[r2SCAN meta-GGA] α-FeSi₂/H-terminated diamond (110) contact: interface energy = 1.29 J/m²
[r2SCAN meta-GGA] NdCrOSe2 (C2/m): volume = 18.6 Å³/atom
[r²SCAN+U] SrNiTeO₆ (P312): electron Frohlich coupling = 3.33, electron polaron binding = 164 meV, electron polaron mass = 5.1 m_e, hole Frohlich coupling = 4.49, hole polaron binding = 230 meV, hole polaron mass = 17 m_e
[PET-OMat-S (machine-learned potential)] CuTe (P4₂/mnm): volume = 25.8 Å³/atom; vs measured: CuTe (Pmmn): volume = 21.37 Å³/atom (diffraction)
[r²SCAN+U] Ag2NiRhF8 (P2/m), at 300 K: frequency below which heat is carried (50%) = 48 cm-1, frequency below which heat is carried (90%) = 231 cm-1
[r²SCAN+U shifted to the HSE06 gap] BaCo3(P2O7)2 (P21/c): onset of direct absorption at 1 per μm = 4.92 eV, calculated onset above band gap = 0.08 eV, onset of direct absorption at 10 per μm = 6.87 eV, direct absorption at 589 nm = 0.00 per μm, efficiency of an ideal solar cell 0.5 μm thick by direct absorption = 0.0 %
[r²SCAN with spin–orbit coupling] ThCN (C2/m), holes: Seebeck coefficient at 600 K (doping 1e+18 per cm³) = 685 μV/K, Seebeck coefficient at 600 K (doping 1e+19 per cm³) = 487 μV/K, Seebeck coefficient at 600 K (doping 1e+20 per cm³) = 289 μV/K, Seebeck coefficient at 600 K (doping 1e+21 per cm³) = 98 μV/K
[r²SCAN+rVV10 shifted to the HSE06 gap] InP (P4₂/mnm): calculated onset above band gap = 0.06 eV, onset of direct absorption at 10 per μm = 2.83 eV, direct absorption at 589 nm = 4.4 per μm, efficiency of an ideal solar cell 0.5 μm thick by direct absorption = 28.6 %
[r²SCAN+rVV10 shifted to the HSE06 gap] FrCeCdSe₃ (Cmcm): refractive index at 589 nm (along a) = 2.23, refractive index at 589 nm (along b) = 2.13, refractive index at 589 nm (along c) = 2.23
[r²SCAN with HSE06 band edges] ZnSnP₁₄ (Pnma), Se_{P} defect, crystallographic site 8d, x/a = 0.14, y/b = 0.05, z/c = 0.12: emission width at 300 K (hole capture at charge 0) = 0.41 eV
[r2SCAN meta-GGA] MgFeIr₂ (Fm3̄m): shear modulus = 109 GPa, Young's modulus = 278 GPa
[G0W0+BSE] rhombohedral As, sheet, 1L: binding energy of the lowest direct exciton = 0.569 eV, energy of the lowest bright exciton = 3.004 eV
[r²SCAN+rVV10] ordered Mg₀.₅Zn₀.₅Te (Pna2₁), at T = 300 K: median free path (heat carriers) = 290 nm, median speed (heat carriers) = 1.8 km/s, median lifetime (heat carriers) = 140 ps
[r²SCAN+rVV10 shifted to the HSE06 gap] C₁₂H₁₄BiBr₅N₂ (P2₁): refractive index at long wavelengths = 1.99, electronic permittivity = 3.96, refractive index at 589 nm = 2.16, birefringence at long wavelengths = 0.210, birefringence at 589 nm = 0.328, onset of direct absorption at 1 per μm = 2.52 eV
[r2SCAN meta-GGA] Ca₄PtAu₂ (R3̄m): energy of formation = -0.78 eV/atom
[DFT-LDA] MoSeTe (P6₃mc), Sb_{Te} defect, dopant: Sb, 12.5%: calculated gap between filled and empty levels = 0.000 eV
[PET-OMAD-S (machine-learned potential)] Ir₂Si(111) surface (Fm3̄m), thickness t = 12.9 Å: surface energy = 2.43 J/m2
[HSE06, corrected for spin-orbit coupling] omeiite (OsAs₂) (Pnnm): calculated band gap = 1.22 eV; vs measured: optical gap = 0.9 eV (at 300 K, by optical reflection, on a polycrystal)
[r2SCAN meta-GGA] Ca₂Ir₃O₈ (C2/m): volume = 13.0 Å³/atom
[vdW-DF3-opt2] YbP (Fm3̄m): spin moment of Yb = 0.00 μB; vs measured: ordered moment = 0.79 μB (for Yb)
[r2SCAN meta-GGA] Mg₅VRh₆ (Cmmm): electrons per atom (filled shells, V 3d) = 3.7, band centre from the Fermi level (filled shells, V 3d) = -2.63 eV, electrons per atom (filled shells, Rh 4d) = 8.7, band centre from the Fermi level (filled shells, Rh 4d) = -2.25 eV
[r²SCAN+rVV10] CsScUSe5 (Cmcm): electron mass (along c) = 4.4 m_e, electron mass (along a) = 4.6 m_e, electron mass (along b) = 18 m_e
[LDA (VWN)] MoAl4 (I4/m): density of states within about 0.2 eV of the Fermi level = 0.521 states/eV per atom
[MGGAC] tetragonal CHN (I4mm), at 2 GPa: mean electron mass = 0.94 m_e
[HSE06 hybrid DFT] ScNbO₄ (P2₁2₁2): density = 4.817 g/cm³, mean distance to the nearest neighbour = 1.985 Å, lattice constant a = 4.723 Å, lattice constant b = 5.151 Å, lattice constant c = 5.720 Å, mean distance from Sc to its 4 nearest neighbours = 2.053 Å
[r2SCAN meta-GGA] Ta₄Nb₂W₅ (P1̄): electrons per atom (filled shells, Ta 5d) = 4.0, band centre from the Fermi level (filled shells, Ta 5d) = -1.96 eV, electrons per atom (filled shells, Nb 4d) = 4.3, band centre from the Fermi level (filled shells, Nb 4d) = -2.01 eV, electrons per atom (filled shells, W 5d) = 4.9, band centre from the Fermi level (filled shells, W 5d) = -2.25 eV
[r2SCAN meta-GGA] Cu2CdSiSe3S (Cm): isochoric specific heat at 298 K = 0.343 J/(g K)
[r2SCAN meta-GGA] Si₂N₂O (Cmc2₁), O_{N} defect (remark: some electrons of O_N(-3) may be the host's own): transition level above valence band (-1/-3) = 5.52 eV
[r²SCAN+rVV10] AgTe (Pnma): hole mass (along a) = 0.87 m_e, hole mass (along b) = 0.95 m_e, hole mass (along c) = 2.4 m_e
[r²SCAN+rVV10 with HSE06 band edges] ferroelectric orthorhombic HfO₂ (110) covered by AgBr (110): valence offset (film less substrate) = 1.63 eV, conduction offset (film less substrate) = -2.46 eV
[r2SCAN meta-GGA] CaMg6Ag6 (Immm): calculated band gap = 0.00 eV
[phonons alone in r²SCAN, at 300 K] Sc₂MgZrB₄N₂ (R3̄m), spin-orbit: if heavy: phonon-limited resistivity at 300 K = 12.34 μΩ cm, mean free path of electrons at 300 K in r2SCAN, with any correction for spin-orbit coupling = 31.2 nm